compound & space group & case & method & remark & result & expt. \\
\hline
Cd2 Ge1 P4 & No. 62 & - & DFT (r2SCAN) & - & energy above hull 31 meV/atom; cohesive energy 2.95 eV/atom; density 4.56 g/cm³ & - \\
RbMgSn & C2/m & - & DFT (r2SCAN) & - & energy above hull 29 meV/atom; cohesive energy 2.16 eV/atom; density 3.52 g/cm³; formation energy with spin-orbit coupling -0.256 eV/atom & - \\
CuInTe2 & I-42d & - & HSE06 with spin–orbit coupling & - & undoped Seebeck coefficient (a, 600 K) -434 μV/K; undoped Seebeck coefficient (a, 900 K) -278 μV/K; undoped Seebeck coefficient (c, 600 K) -391 μV/K; undoped Seebeck coefficient (c, 900 K) -219 μV/K & - \\
alpha-MnTe & P63/mmc & - & hybrid DFT (HSE06) & - & computed least direct gap 2.15 eV; computed band gap with spin-orbit coupling 1.06 eV & smallest direct gap 1.3 eV (NiAs type, approximate), band gap 1.3 eV (NiAs type, bulk crystal) \\
O24 P6 Ti3 W1 & No. 146 & - & r²SCAN with spin–orbit coupling & - & r2SCAN gap with the coupling 2.79 eV & - \\
Pt2 Sc4 Sn1 & No. 194 & - & DFT (r2SCAN) & - & energy of formation -0.98 eV/atom & - \\
Ba2MgRe2N6 & R-3m & - & r²SCAN shifted to the HSE06 gap & - & refractive index at 589 nm (across c) 2.58; refractive index at 589 nm (along c) 2.27 & - \\
LaYAl6 & R3m & - & DFT (r2SCAN) & - & energy of formation -0.43 eV/atom & - \\
FeB4 on GaN(0001) & - & - & r²SCAN with HSE06 band edges & this method failed its lab check & electron barrier 1.05 eV; hole barrier 2.10 eV & - \\
trirutile ZnSb₂O₆ & - & - & LAK & - & computed band gap 1.69 eV & band gap 3.35 eV (powder, UV-vis diffuse reflectance) \\
Rb3 Sc1 Se6 Y2 & No. 12 & - & r²SCAN+rVV10 & - & energy above hull 6 meV/atom; cohesive energy 4.61 eV/atom; density 4.52 g/cm³ & - \\
Sr8P5F & I-4 & holes & r²SCAN with spin–orbit coupling & - & highest power factor over relaxation time (300 K) 8.5 ×10¹⁰ W/(m K² s); highest power factor over relaxation time (600 K) 18 ×10¹⁰ W/(m K² s); highest power factor over relaxation time (900 K) 22 ×10¹⁰ W/(m K² s) & - \\
F6 Ga1 Na1 Rb1 Tl1(110) slab & No. 216 & - & DFT (r2SCAN) & - & surface ionization energy 7.08 eV & - \\
Pb2TeSe & R-3m & - & hybrid DFT (HSE06) & - & computed band gap 0.94 eV & PbSe0.5Te0.5 (alloy, Fm-3m): band gap 0.3 eV (300 K, optical gap) \\
Al16 Ir7 Nb6 & No. 225 & - & DFT (r2SCAN) & - & states at Fermi level with spin-orbit coupling 0.37 per eV per atom; cohesive energy with spin-orbit coupling 5.64 eV/atom & - \\
orthorhombic calcium titanate (010)/tetragonal Na₂HgO₂(001) & - & - & r²SCAN+rVV10 with HSE06 band edges & - & valence offset (film less substrate) -1.08 eV; conduction offset (film less substrate) 0.06 eV & - \\
Al3 In5 & No. 38 & - & PET-MAD-S 1.6 (machine-learned potential) & - & highest zone-centre vibration of the computed cell 188.7 cm⁻¹ & - \\
Mn3 O8 Sn1 & No. 166 & - & r²SCAN with spin–orbit coupling & - & orbital moments (spins along a, Mn) -0.014 μB & - \\
SrRuVO6 & P3 & - & DFT (r2SCAN) & - & bulk modulus 102 GPa & - \\
Ru2Si on AlN(10-10) & - & - & DFT (r2SCAN) & - & interface energy 2.12 J/m² & - \\
Ag1 Au3 Cs6 I2 & No. 107 & - & DFT (r2SCAN) & - & mean electron mass 0.38 m_e & - \\
O4 Ti1 W1 & No. 10 & - & r²SCAN+U & not an altermagnet & spin polarisation of a current along its best direction 0.00 %; largest altermagnetic splitting 0.00 eV; mean altermagnetic splitting 0.000 eV & - \\
C4 Mo1 V3 & No. 139 & - & MACE-MPA-0 (machine-learned potential) & - & transverse speed of sound in a polycrystal 5.243 km/s; elastic Debye temperature 824.8 K & - \\
β-SiB₃(010) deposited on half-Heusler LiAlGe(110) & - & - & r²SCAN+rVV10 & - & work of separation 2.18 J/m²; shortest distance across 2.08 Å; interface dipole 2.06 eV & - \\